DFT results

HoPd2Si [Pnma] was studied in r2SCAN, where its volume-normalized absorption cross section of a small nanosphere in water (400–700 nm) equals 17 μm²/μm³ and its volume-normalized absorption cross section of a small nanosphere in water (700–1350 nm) equals 5.0 μm²/μm³. Within r2SCAN+U, Sr2Mn(OH)6 [P21/c] is found to have a mean Sr on-site force constant of 117 N/m, a mean Mn on-site force constant of 155 N/m, a mean O on-site force constant of 330 N/m and a mean H on-site force constant of 272 N/m. Within HSE03, TiZnCd2 [P4/mmm] is found to have a lowest q = 0 optical phonon frequency ν<sub>opt</sub> (minus sign if imaginary) of 84.70 cm-1. VAu<sub>2</sub> [Immm, #71] was studied in r2SCAN, where its V/N equals 16.7 A^3/atom. In experiments on VAu2 (Cmcm), the volume is 15.93 Å³/atom (diffraction). Within r2SCAN+rVV10, BaBiCuSe<sub>3</sub> [P2<sub>1</sub>/m, #11] is found to have an elastic tensor component C<sub>44</sub> of 20.3 GPa, an elastic tensor component C<sub>55</sub> of 19.5 GPa, an elastic tensor component C<sub>66</sub> of 40.8 GPa, an elastic tensor component C<sub>15</sub> of -3.2 GPa, an elastic tensor component C<sub>25</sub> of -2.6 GPa and an elastic tensor component C<sub>35</sub> of 0.5 GPa. a-Si<sub>0.8</sub>Ca<sub>0.2</sub>O<sub>0.83</sub>N<sub>0.65</sub> was studied in r2SCAN+rVV10 (remark: a learned potential made the glass), where its specific heat capacity in the harmonic approximation at 100 K equals 0.228 J/g·K, its specific heat capacity in the harmonic approximation at 150 K equals 0.379 J/g·K, its specific heat capacity in the harmonic approximation at 200 K equals 0.508 J/g·K, its specific heat capacity in the harmonic approximation at 250 K equals 0.617 J/g·K, its specific heat capacity in the harmonic approximation at room temperature equals 0.708 J/g·K and its specific heat capacity in the harmonic approximation at 400 K equals 0.843 J/g·K. Cu<sub>2</sub>O [Cmcm, #63] was studied in r2SCAN shifted to the HSE06 gap, where its long-wavelength refractive index equals 2.53, its clamped-ion dielectric permittivity ε(∞) equals 6.43, its refractive index at a wavelength of 589 nm equals 2.77, its optical birefringence (λ → ∞) equals 0.027, its birefringence (λ = 589 nm) equals 0.009 and its threshold energy for direct absorption of 1 per micrometer equals 2.41 eV. Experimentally, Cu2O (Pn-3m) has an electronic permittivity of 6.25. Experimentally, Cu2O (cuprite, Pn-3m) has a refractive index of 2.8. Gd<sub>3</sub>MgAlS<sub>7</sub> [P6<sub>3</sub>, #173] was studied in r2SCAN, where its average spin moment m<sub>s</sub> per Gd site including the moments it induces equals 7 Bohr magnetons. Within r2SCAN, BaSi on amorphous HfO2 (remark: a learned potential made the glass; this method failed a lab check: effective work function on HfO₂) is found to have an effective work function of 3.334 eV. Cu<sub>2</sub>ZnSiSeS<sub>3</sub> [Cm, #8] was studied in r2SCAN (remark: signs depend on the cell's orientation), where its piezoelectric stress coefficient e<sub>11</sub> equals 0.00 C m⁻², its piezoelectric stress coefficient e<sub>12</sub> equals -0.02 C m⁻², its piezoelectric stress coefficient e<sub>13</sub> equals -0.02 C m⁻², its piezoelectric stress coefficient e<sub>15</sub> equals 0.10 C m⁻², its piezoelectric stress coefficient e<sub>24</sub> equals -0.08 C m⁻² and its piezoelectric stress coefficient e<sub>26</sub> equals -0.01 C m⁻². Within r2SCAN, Bi3TiTaO9 [P21] is found to have a K of 77.6 GPa. NiPt3 [R-3m] was studied in r2SCAN, where its G equals 83.1 GPa, its E equals 224 GPa, its ν equals 0.35, its density equals 18.5 g/cm^3, its K equals 243 GPa and its Ranganathan–Ostoja-Starzewski anisotropy index equals 0.87. Electrons in Ag2MgSnTe4 [I-4] was studied in HSE06 + SOC, where its thermopower S with 1e+18 carriers/cm³ at 900 K equals -529 uV/K, its thermopower S with 1e+19 carriers/cm³ at 900 K equals -358 uV/K, its thermopower S with 1e+20 carriers/cm³ at 900 K equals -189 uV/K and its thermopower S with 1e+21 carriers/cm³ at 900 K equals -71 uV/K. zinc-blende ZnTe was studied in GW (G0W0 from r2SCAN), where its theoretical energy band gap equals 2.65 eV. As measured, it has a band gap of 2.25 eV (zinc blende). Within HSE06, P on the Se site (P<sub>Se</sub>) in BaSe<sub>2</sub> [C2/c, #15] is found to have a charge-state transition level (0/+1) referenced to the VBM of 0.14 eV, a charge-state transition level (0/+1) under the CBM of 1.50 eV, a charge-state transition level (-1/0) referenced to the VBM of 1.26 eV and a charge-state transition level (-1/0) under the CBM of 0.38 eV. Within r2SCAN, Sc<sub>3</sub>Tl [P6<sub>3</sub>/mmc, #194] is found to have a bulk modulus B of 68 GPa. Within r2SCAN, Yb(NH2)2 [I41/amd] is found to have an interband ε<sub>2</sub> at 3 eV of 1.2 and an interband ε<sub>2</sub> at 5 eV of 0.79. Within r2SCAN+rVV10, a-ZnO-SiO<sub>2</sub>-WO<sub>3</sub> (26 mol% SiO<sub>2</sub> and 8 mol% WO<sub>3</sub>, balance ZnO) (remark: a learned potential made the glass) is found to have a density of 4.70 g/cm^3. CuZnSe<sub>2</sub> [P3m1, #156] was studied in r2SCAN, where its magnetic moment per atom equals 0.00 μB per atom. Within r2SCAN, LaRh<sub>5</sub>Sb<sub>2</sub> [Immm, #71] is found to have an average volume of lanthanum atoms by Bader partitioning of 21.4 Å³, an average volume of rhodium atoms by Bader partitioning of 18.2 Å³ and an average volume of antimony atoms by Bader partitioning of 18.4 Å³. Within r2SCAN+rVV10, a (100) slab of Sn<sub>2</sub>SiSe<sub>4</sub> [P2<sub>1</sub>2<sub>1</sub>2<sub>1</sub>, #19] is found to have a surface ionisation energy of 5.15 eV. Sn<sub>5</sub>Se<sub>7</sub> [C2/m, #12] was studied in r2SCAN + SOC (remark: The undoped crystal's own electrons and holes change the coefficient by 10 μV/K or more up to 10²⁰ per cm³ at 300 K, up to 10²¹ at 600 K and up to 10²¹ at 900 K, and the second set's often at heavier doping and lower temperature too. Those values, of which some even have their sign reversed, hang on the overlap, and on giving electrons and holes the same relaxation time. r2SCAN can close a real gap. HSE06 gives these bands no gap), where its Seebeck coefficient S of the undoped material at room temperature equals -6 uV/K and its Seebeck coefficient S of the undoped material at 600 K equals 0 uV/K. Within r2SCAN, Sc2ZrAlO [P4/mmm] is found to have a volume-normalized absorption cross section of a small nanosphere in water (400–700 nm) of 15 μm²/μm³ and a volume-normalized absorption cross section of a small nanosphere in water (700–1350 nm) of 5.6 μm²/μm³. Within HSE12s, a (11-20) slab of KCuTe [P6<sub>3</sub>/mmc, #194] (d<sub>slab</sub> = 4.4 Å) is found to have a theoretical energy band gap of 2.79 eV. The H–vacancy complex (H<sub>i</sub>–V<sub>La</sub>) in A-type La<sub>2</sub>O<sub>3</sub> was studied in PBE0, where its charge-state transition level (-4/-2) referenced to the VBM equals 4.50 eV. Within r2SCAN, Cd<sub>3</sub>Mg on top of ZrO<sub>2</sub> (remark: a learned potential made the glass; this method failed a lab check: effective work function on HfO₂) is found to have an effective work function of 3.640 eV. Sc<sub>2</sub>(CH<sub>2</sub>O<sub>2</sub>N)(OCN)(OH)<sub>3</sub>F [P1, #1] was studied in HSE06, where its theoretical energy band gap equals 6.25 eV. Within r2SCAN, GeAs<sub>4</sub> [R-3m, #166] is found to have a root-mean-square band velocity at E<sub>F</sub> of 14.65 10⁵ m/s, a ħω_p,a of 10.75 eV, a plasma frequency along the b axis of 10.75 eV and an ω<sub>p</sub>,c of 10.96 eV. LiCuSnS<sub>3</sub> [P2<sub>1</sub>/m, #11] was studied in r2SCAN + SOC, where its spin splitting of the valence band equals 0.00 meV, its α (VB spin splitting) equals 0.00 eV Å, its spin-splitting energy ΔE (CB) equals 0.00 meV and its CB spin-splitting coefficient α equals 0.00 eV Å. Within r2SCAN, BiGa<sub>2</sub>IrO<sub>8</sub> [Cmmm, #65] is found to have a conduction-band density-of-states effective mass of 6.1 m0, an effective conduction band density of states (300 K) of 3.7e+20 per cm³, an E(next same-spin CB) − E(lowest CB) of 0.36 eV, a hole eff. mass of 5.3 m0, a hole DOS mass m<sub>dh</sub> of 9.9 m0 and a hole effective density of states (Nv) at room temperature of 7.8e+20 per cm³. I4/mmm Ca4Bi2O(001) on Pnma Ca2Ge(100) was studied in r2SCAN+rVV10, where its work of interfacial separation equals 1.03 J/m², its smallest cross-interface atomic separation equals 3.00 Å and its interface dipole Δ equals 1.59 eV. a-Se<sub>54</sub>Sb<sub>27</sub>Si<sub>19</sub> was studied in r2SCAN+rVV10 (remark: a learned potential made the glass), where its density equals 4.28 g/cm^3.